Computed values

HSE06 run on FeS6Ti3 in R-3 finished: calculated band gap = 0.00 eV
PBEsol run on ordered CaCuSb0.25As0.75 in I4mm, at 10 gigapascals finished: calculated band gap = 0.00 eV
PBEsol run on MgCdInBi in Pmmm finished: calculated band gap = 0.00 eV
HSE06 run on F6HfSr in Fm-3m finished: calculated band gap = 9.28 eV
HSE06 run on perovskite NNbO2Sr finished: calculated band gap = 1.39 eV [expt.: band gap = 1.8 eV (perovskite, powder, UV-vis diffuse reflectance spectroscopy)]
r2SCAN run on TlPbAlF6 in Imma finished: calculated band gap = 4.70 eV
r2SCAN run on Mg4P6Pd5Pt in Immm finished: calculated band gap = 0.00 eV
HSE06 run on WZr4 in I4/m finished: calculated band gap = 0.00 eV
GW (G0W0@r2SCAN) run on barium calcium tungsten oxide (Ba2CaWO6) in I4/m finished: calculated band gap = 4.79 eV [expt.: optical gap = 3.6 eV (at room temperature, from the onset of optical absorption)]
HSE06 run on copper gallium ditelluride (CuGaTe2) in P3m1 finished: calculated band gap = 0.00 eV [expt.: CuGaTe2 (chalcopyrite, I-42d): band gap = 1.18 eV]
HSE06 run on AcFeO3 in Imma finished: calculated band gap = 3.69 eV
HSE06 run on Cu2CdO4 in I41/a finished: calculated band gap = 1.76 eV